{"formula": "TlCuMnTeSe2", "sg": "P21/m", "xc": "r2SCAN meta-GGA", "average Tl Bader charge [e]": 0.56, "average Cu Bader charge [e]": 0.36, "average Mn Bader charge [e]": 1.09, "average Te Bader charge [e]": -0.52, "average Se Bader charge [e]": -0.74}
{"formula": "Rb5Se3", "sg": "I4/m", "xc": "r2SCAN+rVV10", "electron effective mass mn* (density of states) [m_0]": 4.3, "effective density of states in the conduction band at room temperature [cm^-3]": 2.2e+20, "energy distance from the lowest conduction band to the next [eV]": 2.95, "hole effective mass [m_0]": 6.9, "valence-band density-of-states effective mass [m_0]": 6.1, "valence band effective density of states Nv at room temperature [cm^-3]": 3.8e+20}
{"formula": "GeS2", "sg": "I-42d, #122", "xc": "r2SCAN meta-GGA", "elastic modulus c11 [GPa]": 45.5, "elastic modulus c12 [GPa]": -0.7, "elastic modulus c13 [GPa]": 24.7, "elastic modulus c33 [GPa]": 44.7, "elastic modulus c44 [GPa]": 28.1, "elastic modulus c66 [GPa]": 12.5}
{"formula": "KAu(IO3)4", "sg": "P1, #1", "xc": "r2SCAN meta-GGA", "VB1–VB2 splitting [eV]": 0.01}
{"formula": "α-BaZn2As2", "sg": "Pnma", "case": "(001) surface, ending in Ba over As, from the bulk band edges", "xc": "r2SCAN meta-GGA", "surface electron affinity χ [eV]": 2.48}
{"formula": "MgPt2Al5", "sg": "Immm", "xc": "r2SCAN meta-GGA", "minimum Pt–Al interatomic distance [Å]": 2.45, "minimum Mg–Pt interatomic distance [Å]": 2.88}
{"formula": "chalcopyrite ZnSnP2", "sg": "I-42d, #122", "xc": "PBEsol on HSE06 bands+SOC", "isotropically averaged electron mobility μe at room temperature [cm2/V·s]": 3956, "μn (⊥ c, T = 300 K) [cm2/V·s]": 4062, "mobility of electrons parallel to the c axis at room temperature [cm2/V·s]": 3743, "one-third of the trace of the hole mobility tensor at room temperature [cm2/V·s]": 248.1, "hole mobility perpendicular to the c axis at room temperature [cm2/V·s]": 250.9, "μh along c at room temperature [cm2/V·s]": 242.4, "observed": "hole mobility = 55 cm²/(V s) (chalcopyrite), hole mobility = 55 cm²/(V s) (295 K)"}
{"formula": "ordered Zr0.5Ti0.5W2", "sg": "F-43m, #216", "xc": "r2SCAN meta-GGA", "unscreened intraband plasma energy [eV]": 4.57, "lowest plasmon frequency [eV]": 20.62, "solar absorptance of an opaque sample [%]": 41, "visible transmittance T_vis at a film thickness of 10 nm [%]": 13, "average imaginary part of the interband relative permittivity (800–2500 nm)": 30}
{"formula": "C18H14ClNO3", "sg": "P21", "xc": "HSE06 hybrid DFT", "computed direct band gap [eV]": 4.38, "computed band gap with SOC [eV]": 4.36}
{"formula": "Hg-1223 (Ba2Ca2Cu3HgO8)", "case": "evaluated at temperature T = 300 K", "xc": "r2SCAN meta-GGA", "κ_lat [W/(m K)]": 3.7, "κL (isotopically pure) [W/(m K)]": 3.7, "phonon thermal conductivity for a grain size of 100 nm [W/(m K)]": 3.1, "phonon thermal diffusivity [mm²/s]": 1.6, "volumetric heat capacity at constant volume [MJ/(m³ K)]": 2.38, "heat-capacity-weighted anharmonic phonon linewidth as a percentage of frequency": 3.2}
{"formula": "KMgCo2Cl8", "sg": "P-1, #2", "xc": "r2SCAN+U+rVV10", "magnitude of the Mg quadrupole coupling constant [MHz]": 1.49, "highest Mg NQR frequency [MHz]": 0.415, "cobalt electric field gradient (Vzz) [×10²¹ V/m²]": -5.64, "Co-site field-gradient asymmetry parameter": 0.06, "magnitude of the Co quadrupole coupling constant [MHz]": 57.3, "highest Co NQR frequency [MHz]": 12.3}
{"formula": "La3AgO6", "sg": "P2/m, #10", "case": "silver interstitial, in equilibrium with the host's decomposition products", "xc": "r2SCAN with HSE06 band edges", "remark": "further charges may be stable", "E_f(q = +3, EF = E_VBM) [eV]": -1.51, "E_f(q = +2, EF = E_VBM) [eV]": -0.71, "E_f(q = +1, EF = E_VBM) [eV]": 0.52, "E_f(q = 0, EF = E_VBM) [eV]": 2.09, "E_f(q = -1, EF = E_VBM) [eV]": 3.77}
{"formula": "Mn5Fe", "sg": "C2/m, #12", "xc": "r2SCAN meta-GGA", "iron electric field gradient (Vzz) [×10²¹ V/m²]": -1.55, "Fe-site field-gradient asymmetry parameter": 0.65}
{"formula": "Y3MgAgAu2Cd2", "sg": "Amm2, #38", "xc": "r2SCAN meta-GGA", "cadmium electric field gradient (Vzz) [×10²¹ V/m²]": -3.21, "Cd-site field-gradient asymmetry parameter": 0.74}
{"formula": "ScIrAs", "sg": "P-62m, #189", "xc": "r2SCAN meta-GGA", "shear modulus μ [GPa]": 76.8, "E [GPa]": 201, "Poisson ratio (ν)": 0.31, "mass per unit volume [g/cm^3]": 10.5, "B [GPa]": 176, "universal anisotropy index A^U": 0.24}
{"formula": "CsCl-type KH", "sg": "Pm-3m", "case": "+2.4% biaxial strain in the (001) plane", "xc": "GGA-PBEsol", "min. optical phonon freq. at Γ (imag. as negative) [1/cm]": 367.5, "orientationally averaged electronic relative permittivity εr,∞": 3.194, "polarization-averaged long-wavelength refractive index": 1.787, "optical birefringence (extraordinary minus ordinary)": -0.008, "observed": "unstrained KH (Fm-3m): refractive index = 1.453 (at 589 nm, 298 K)"}
{"formula": "La3CrWO6S3", "sg": "P63/m, #176", "xc": "r2SCAN meta-GGA", "magnetic moment per atom [μB per atom]": 0.00}
{"formula": "La2Rh3ZnP4", "sg": "P-4m2", "xc": "r2SCAN meta-GGA", "volume per atom [Å^3/atom]": 17.3}
{"formula": "AuCu", "sg": "Pm-3m, #221", "xc": "GGA-PBEsol", "remark": "without LO-TO splitting", "highest phonon wavenumber at q = 0 (without LO–TO splitting) [1/cm]": 188}
{"formula": "La2Pt3AuSi4", "sg": "P-4m2", "xc": "r2SCAN meta-GGA", "lanthanum electric field gradient (Vzz) [×10²¹ V/m²]": 3.27, "La-site field-gradient asymmetry parameter": 0.53, "magnitude of the La quadrupole coupling constant [MHz]": 16.3, "highest La NQR frequency [MHz]": 3.39}
{"formula": "C2H9N4O4P", "sg": "Cc", "xc": "r2SCAN+rVV10", "hull distance [meV/atom]": 85, "energy of cohesion [eV/atom]": 4.33, "mass per unit volume [g/cm^3]": 1.75}
{"formula": "Ti2YS", "sg": "R3m, #160", "case": "fixed Ti2InS cell", "xc": "GGA-PBEsol", "D(E) averaged from about 0.2 eV below to about 0.2 eV above EF [states/eV per atom]": 0.947, "average vF [10⁵ m/s]": 2.268}
{"formula": "AlN", "sg": "R3m, #160", "xc": "GGA-PBEsol", "remark": "without LO-TO splitting", "highest phonon wavenumber at q = 0 (without LO–TO splitting) [1/cm]": 844, "observed": "AlN (F-43m): highest zone-centre phonon = 646 cm⁻¹ (film, infrared spectroscopic ellipsometry)"}
{"formula": "NaAlP2O7", "sg": "P21/c, #14", "case": "p-type carriers", "xc": "HSE06+SOC", "S at carrier concentration 1e+18 cm⁻³ and T = 300 K [μV K⁻¹]": 680, "S at carrier concentration 1e+19 cm⁻³ and T = 300 K [μV K⁻¹]": 482, "S at carrier concentration 1e+20 cm⁻³ and T = 300 K [μV K⁻¹]": 284, "S at carrier concentration 1e+21 cm⁻³ and T = 300 K [μV K⁻¹]": 95}